First-principles data

intermetallic NaPtIn₂ in Fm3̄m, cubic by r²SCAN+rVV10 -> bulk modulus K 88 GPa
intermetallic Ca₃Pd₂Pt in P4/mmm, tetragonal by r2SCAN -> bulk modulus K 67 GPa
NiPd2Sb2 in Ibam by r2SCAN -> bulk modulus K 116 GPa
Cu4Zn3Ga2 in R-3m by r2SCAN -> bulk modulus K 113 GPa
c-boron monophosphide by r2SCAN -> bulk modulus K 169 GPa; vs measured: bulk modulus 173 GPa (zinc blende, elastic measurements)
intermetallic Mo₃Au₂ in I4/mmm, tetragonal, constrained to the Nb₃Au₂ lattice by r2SCAN -> bulk modulus K 110 GPa
V₂CoRhGe₂ (vanadium cobalt rhodium germanide) in Pm, monoclinic by r2SCAN -> bulk modulus K 189 GPa
Cs₂Mo₇O₂₂ (cesium molybdenum oxide) in C2/c, monoclinic by r2SCAN -> bulk modulus K 23 GPa
SrAg2 in Imma by r2SCAN -> bulk modulus K 46 GPa
Li₈Mn₂Pa₂O₁₁ (lithium manganese protactinium oxide) in P1, triclinic by r²SCAN+U -> bulk modulus K 73 GPa
GeMoO₅ in P4/n, tetragonal by r²SCAN+U+rVV10 -> bulk modulus K 54 GPa
fergusonite thulium orthoniobate by r2SCAN -> bulk modulus K 164 GPa
Be₂Si₂AsP₃ in C2, monoclinic by PBEsol -> bulk modulus K 94 GPa
Gd₃TiO (gadolinium titanium oxide) in P4̄m2, tetragonal, constrained to the Gd₃ZrO lattice by PBEsol (remark: doubtful) -> bulk modulus K 66 GPa
orthorhombic indium orthovanadate by optB86b-vdW, Reuss's bound, as under hydrostatic pressure -> bulk modulus K 74 GPa; vs measured: bulk modulus 69 GPa (CrVO4-type)
zirconium disilicide in Cmcm, orthorhombic by optB88-vdW -> bulk modulus K 122 GPa
UB₆O₁₂ in Pc, monoclinic by r2SCAN -> bulk modulus K 40 GPa
CaZr₂IrO₈ (calcium zirconium iridium oxide) in Cmmm, orthorhombic by r2SCAN -> bulk modulus K 185 GPa
intermetallic VRhIr₂ in Ama2, orthorhombic by r2SCAN -> bulk modulus K 326 GPa
La₃SbO in Pm3̄m, cubic by r²SCAN+rVV10 -> bulk modulus K 82 GPa
intermetallic PdGa in Pm3̄m, cubic by r2SCAN -> bulk modulus K 154 GPa
Cd2NiO4 in C2/m by r²SCAN+U -> bulk modulus K 142 GPa
intermetallic Pd₄Pt₂Cu₃ in C2/m, monoclinic by r2SCAN -> bulk modulus K 192 GPa
ZrW2B6 in R-3m by PBEsol -> bulk modulus K 302 GPa